Computed values

Within HISS, tetragonal calcium zinc oxide Ca4ZnO5 (space group No. 79) (+3.6% shear strain between [001] and [110]) is found to have a lowest optical phonon at the zone centre (negative if imaginary) of 101.0 cm⁻¹.
Ba2Mg3Ga2 (space group C2/m) was studied in r2SCAN, where its resistivity times mean free path along worst axis equals 44.7 ×10⁻¹⁶ Ω m².
A neutral vacancy on the arsenic sublattice in monoclinic La4SiAs2Se (space group No. 10) (site 1g at 0.5 0 0.5, As-rich) was studied in r²SCAN+rVV10, where its unrelaxed formation energy equals 3.90 eV.
triclinic La3MgIr intermetallic (space group No. 2) was studied in r2SCAN, where its elastic constant (C44) equals 13.5 GPa, its elastic constant (C55) equals 11.6 GPa, its elastic constant (C66) equals 11.0 GPa, its elastic constant (C14) equals 1.6 GPa, its elastic constant (C15) equals -1.4 GPa and its elastic constant (C16) equals 0.9 GPa.
orthorhombic YScCu4 intermetallic (space group No. 71) was studied in r2SCAN, where its states at the Fermi level equals 0.57 per eV per atom.
monoclinic potassium copper hydride KCuH2 (space group No. 12) was studied in PBEsol, where its lattice constant a equals 11.05 Å, its lattice constant b equals 4.617 Å, its lattice constant c equals 5.607 Å, its density equals 2.811 g/cm³, its mean distance to the nearest neighbour equals 1.980 Å and its β of the conventional cell equals 120.2 °.
HfSnPtSe6 (space group R3) (+1.2% biaxial strain in the (0001) plane) was studied in PET-OMat-S+D3(BJ) (machine-learned potential) (remark: without LO-TO splitting), where its highest zone-center phonon frequency equals 217 cm⁻¹.
Within r²SCAN+U, triclinic FeGe(BO3)2 (space group No. 2) is found to have a bulk over shear modulus of 2.27, a longitudinal sound speed of 7.88 km/s, a transverse sound speed of 4.15 km/s, a mean sound speed of 4.64 km/s, a Debye temperature of 666 K and a minimum lattice thermal conductivity of 2.1 W/(m K).
CoNi3PbGe (space group P3m1) was studied in r2SCAN (remark: doubtful: it includes the strain energy of another functional's geometry), where its formation energy equals 0.13 eV per atom.
Nitrogen incorporated on the sulfur sublattice in monoclinic strontium yttrium silver sulfide Sr2YAg5S6 (space group No. 12) (site 4i at 0.13 0 0.45, in the growth that favours it most) was studied in r²SCAN with HSE06 band edges (remark: further charges may be stable), where its formation energy with Fermi level at valence band top (charge +1) equals 4.38 eV, its formation energy with Fermi level at valence band top (charge 0) equals 4.56 eV and its formation energy with Fermi level at valence band top (charge -1) equals 4.83 eV.
Within r²SCAN+rVV10, ZrO2-SiO2-HfO2-La2O3 glass (22.9 mol% SiO2, 20.8 mol% HfO2 and 4.2 mol% La2O3, balance ZrO2) (remark: a learned potential made the glass) is found to have a density of 5.758 g/cm³, a Young's modulus of 113.794 GPa, a mean coordination of the cations of 6.034, a mean bond length of 2.093 Å and a formation energy of -3.531 eV/atom.
Within r²SCAN+rVV10, monoclinic tantalum trisulfide is found to have a states at the Fermi level of 0.099 per eV per atom.
Within PET-OMAD-S (machine-learned potential), CuAu-ordered copper indium sulfide is found to have a lowest optical phonon at the zone centre (negative if imaginary) of 59.94 cm⁻¹, a mean lattice thermal conductivity at 300 K of 8.631 W/(m K), a lattice thermal conductivity across the c axis at 300 K of 9.589 W/(m K), a lattice thermal conductivity along the c axis at 300 K of 6.714 W/(m K) and a mean lattice thermal conductivity at 300 K with a single isotope of each element of 8.681 W/(m K). In the lab, CuInS2 (chalcopyrite, I-42d) shows a thermal conductivity of 0.037 W/(cm K).
orthorhombic potassium aluminum antimonide K3AlSb2 (space group No. 72) was studied in HSE06, where its calculated band gap equals 1.55 eV.
Within r2SCAN, ZB gallium arsenide is found to have an electron Frohlich coupling of 0.056, an electron polaron binding of 2.0 meV, an electron polaron mass of 0.053 m_e, a hole Frohlich coupling of 0.147, a hole polaron binding of 5.2 meV and a hole polaron mass of 0.40 m_e.
Within HSE06, tetragonal NaMgBi intermetallic (space group No. 129) is found to have a calculated least direct gap of 0.74 eV, a calculated band gap with spin-orbit coupling of 0.12 eV and a calculated least direct gap with spin-orbit coupling of 0.12 eV.
Pbcn CaNb2O6(010) on F-43m ZnS(110) was studied in r²SCAN+rVV10, where its work of separation equals 0.675 J/m², its shortest distance across equals 1.98 Å and its interface dipole equals -0.162 eV.
zinc-blende HgSe (space group F-43m) (+1% biaxial strain in the (110) plane) was studied in PET-OMat-S (machine-learned potential) (remark: without LO-TO splitting), where its highest zone-center phonon frequency equals 111 cm⁻¹. Experiment gives unstrained HgSe (F-43m) a highest zone-centre phonon of 133 cm⁻¹ (90 K, Raman scattering).
Within r²SCAN+rVV10, PbCu6O2(SeO3)2Cl5 (space group C2/m) is found to have an energy above hull of 16 meV/atom, a cohesive energy of 3.74 eV/atom, a density of 4.71 g/cm³ and a formation energy with spin-orbit coupling of -0.877 eV/atom. Experimentally, it has a density of 4.606 g/cm³ (allochalcoselite, monoclinic, calculated from X-ray cell).
Within DD-RSH-CAM, a vacancy on the nitrogen sublattice in orthorhombic lanthanum magnesium niobium nitride LaMg2NbN4 (space group No. 31) (site 4b at 0.22 0.66 0.61) (remark: further charges may be stable) is found to have a transition level above valence band (0/-1) of 3.62 eV, a transition level below conduction band (0/-1) of 0.34 eV, a transition level above valence band (-1/-2) of 3.93 eV and a transition level below conduction band (-1/-2) of 0.02 eV.
Within r2SCAN, La3Ag2Sn4 (space group C2/m) is found to have an elastic constant (C44) of 31.3 GPa, an elastic constant (C55) of 24.9 GPa, an elastic constant (C66) of 52.7 GPa, an elastic constant (C15) of -4.5 GPa, an elastic constant (C25) of 5.2 GPa and an elastic constant (C35) of -13.6 GPa.
A defect pair of a vacancy on the lanthanum sublattice and hafnium incorporated on the aluminum sublattice in rhombohedral lanthanum aluminate (space group No. 167) was studied in HSE06 (remark: the host may rearrange around Hf_Al–v_La(0)), where its binding energy (positive if they attract) (Hf_Al(+1) + v_La(-1) → Hf_Al–v_La(0)) equals 0.68 eV.
A defect pair of niobium incorporated on the zirconium sublattice and germanium incorporated on the zirconium sublattice in monoclinic zirconia (space group No. 14) was studied in r2SCAN, where its metastable transition level above valence band (+1/0) equals 3.13 eV and its metastable transition level above valence band (0/-1) equals 2.68 eV.
The (0001) surface of GeSiTe3 (space group P-31m) was studied in r2SCAN, where its surface energy equals 0.05 J/m².
orthorhombic molybdenum boride Mo5B6 (space group No. 65) was studied in r2SCAN, where its formation energy equals -0.46 eV per atom.
Within HSE06, cobalt incorporated on the magnesium sublattice in monoclinic Mg2Cd2Te3Se (space group No. 5) is found to have a transition level above valence band (0/-1) of 2.15 eV and a transition level below conduction band (0/-1) of 0.17 eV.
orthorhombic yttrium scandium arsenide YSc2As (space group No. 63) was studied in r2SCAN, where its plasma frequency equals 1.74 eV, its rms Fermi velocity equals 1.86 ×10⁵ m/s, its resistivity times mean free path equals 33.6 ×10⁻¹⁶ Ω m², its lowest plasma frequency equals 0.91 eV, its highest plasma frequency equals 2.47 eV and its resistivity times mean free path along best axis equals 18.1 ×10⁻¹⁶ Ω m².
Within r²SCAN+rVV10 with HSE06 band edges, cubic CdSe(110)/tetragonal AgAlS2(101) is found to have a valence offset (film less substrate) of 0.41 eV and a conduction offset (film less substrate) of -1.39 eV.
orthorhombic zirconium palladium silicide ZrPdSi (space group No. 62) was studied in r²SCAN + SOC (remark: The undoped crystal's own electrons and holes change the coefficient by 10 μV/K or more up to 10²¹ per cm³ at 300 K, up to 10²¹ at 600 K and up to 10²¹ at 900 K, and the second set's often at heavier doping and lower temperature too. Those values, of which some even have their sign reversed, hang on the overlap, and on giving electrons and holes the same relaxation time. HSE06 gives these bands no gap), where its undoped conductivity over relaxation time (300 K) equals 22 ×10¹⁸ per Ω m s, its undoped conductivity over relaxation time (600 K) equals 27 ×10¹⁸ per Ω m s and its undoped conductivity over relaxation time (900 K) equals 34 ×10¹⁸ per Ω m s.
Within r2SCAN, monoclinic La2AgAu intermetallic (space group No. 11) is found to have a field gradient Vzz (Ag) of -8.34 ×10²¹ V/m² and a field gradient's asymmetry (Ag) of 0.70.
rhombohedral magnesium manganese fluoride MgMnF6 (space group No. 148) was studied in r²SCAN+U, where its vibrational free energy (50 K) equals 63 meV/atom, its vibrational free energy (100 K) equals 62 meV/atom, its vibrational free energy (200 K) equals 52 meV/atom, its vibrational free energy (298 K) equals 36 meV/atom, its vibrational free energy (600 K) equals -53 meV/atom and its vibrational free energy (1000 K) equals -225 meV/atom.
Within r²SCAN+U, triclinic manganese chromium vanadium oxide MnCrV4O12 (space group No. 1) is found to have a largest spin moment within a sphere of 4.03 μB.